[MACE-MPA-0 (machine-learned potential)] PbGeO2 in Cmc21 (remark: without LO-TO splitting): highest phonon wavenumber at q = 0 (without LO–TO splitting) = 526 cm⁻¹
[DFT-r2SCAN] Ba5NiCuAg3 in Cmc21: magnetic moment per atom = 0.00 μB per atom
[DFT-PBE] LuYO3 in P-3m1, 4 + 4 superlattice: harmonic average of the effective mass of holes over crystal directions = 1.176 m_e
[DFT-r2SCAN] NaLiV2O6 in R3: computed smallest direct band-gap energy E_g,dir = 2.85 eV
[DFT-PBEsol] PtPdGe in I-4m2: ρ_0λ averaged over transport directions = 11.32 10⁻¹⁶ Ω m², basal-plane ρλ = 17.60 10⁻¹⁶ Ω m², ρ × λ parallel to the c axis = 6.605 10⁻¹⁶ Ω m², polycrystalline Poisson's ratio ν (Hill average) = 0.386, polycrystalline P-wave velocity = 4.356 km s⁻¹, shear sound speed (polycrystalline) = 1.875 km s⁻¹
[DFT-r2SCAN] anhydrite II (anhydrous calcium sulfate) (remark: without LO-TO splitting): highest phonon wavenumber at q = 0 (without LO–TO splitting) = 1151 cm⁻¹ [lab value: highest zone-centre phonon 1160 cm⁻¹ (Raman)]
[DFT-HSE06] Tl4HgTe3 in I4/mcm: computed bandgap = 0.00 eV
[DD-r2SCANH with spin-orbit coupling] ThCuTlSe3 in Cmcm: computed bandgap = 2.54 eV
[r2SCAN+rVV10] TaTiO4 in Cmmm: magnetic moment per atom = 0.14 μB per atom
[DFT-r2SCAN] Zn4Y3Te in R-3m: magnetic moment per atom = 0.00 μB per atom
[PET-OMAD-S (machine-learned potential)] ScLaP2 in P4/mmm: G_H = 33.51 GPa, VRH Young's modulus = 87.60 GPa, highest Γ-point phonon frequency of the simulation cell = 294.2 cm⁻¹, mixing enthalpy with respect to Fm-3m LaP and Fm-3m ScP = 164.7 meV per atom, polycrystalline Poisson's ratio ν (Hill average) = 0.307, polycrystalline P-wave velocity = 5.212 km s⁻¹
[revPBE] NaCl-type strontium monosulfide, at 4 GPa: computed minimum direct band gap = 2.835 eV [lab value: SrS (NaCl structure, Fm-3m) at ambient pressure: smallest direct gap 4.83 eV (2 K, at X)]
[DFT-PBEsol] TaSrSbO6 in F-43m: lowest zone-centre optic mode frequency (negative when imaginary) = -83.18 cm⁻¹, orientationally averaged electronic relative permittivity ε_r,∞ = 4.457, static refractive index n(0) averaged over directions = 2.111, Δn (n_e − n_o) = 0.000
[DFT-r2SCAN] Al2ZnAs4 in Pna2_1: mass per unit volume = 4.29 g/cc, E_hull (compound itself excluded from the hull) = 52 meV per atom, cohesive energy per atom = 3.28 eV/atom
[PBE, from the Fermi surface] Pt5Ba4Si3 in R3: average unscreened plasma frequency = 2.36 eV
[DFT-PBE] RhCoFe2 in Fm-3m: magnetic moment per atom = 2.17 μB per atom